First-principles data

crystal & symmetry & case & method & volume [Å³ per atom] & experiment \\
\hline
YAgTe$_{2}$ & C2/m & - & GGA-PBEsol & 29.1 & - \\
Cu$_{3}$GaTe$_{4}$ & Pmn2$_{1}$ & - & r²SCAN & 26.0 & - \\
MgCoNi$_{3}$O$_{8}$ & R$\bar{3}$m & - & GGA-PBEsol & 10.0 & - \\
In$_{2}$GaTe$_{2}$Se & P$\bar{3}$m1 & ε$_{biax}$ = -1.5% in the (11$\bar{2}$0) plane & r2SCAN+SOC & 26.5 & - \\
MgZr$_{2}$Ti & P4/mmm & - & GGA-PBEsol & 20.9 & - \\
TaPb$_{2}$ & P6$_{2}$22 & - & PET-MAD-S 1.6 (machine-learned potential) & 23.1 & - \\
AuSn4InSb4 & P2 & -1% uniaxial strain along [001] & GGA-PBEsol & 26.4 & - \\
CaS & P63/mmc & - & r²SCAN & 23.4 & CaS (Fm-3m): volume = 23.03 Å³/atom (diffraction) \\
CdHfF$_{6}$ & Fm$\bar{3}$m & - & optB88-vdW & 19.0 & - \\
CaAl2O4 & P63 & - & r²SCAN & 12.8 & CaAl2O4 (P21/c): volume = 12.73 Å³/atom (diffraction) \\
Fe$_{5}$P$_{3}$Tm & Pnma, no. 62 & - & r²SCAN & 13.1 & - \\
Hg$_{2}$SeS & P$\bar{4}$m2 & - & r²SCAN & 27.8 & - \\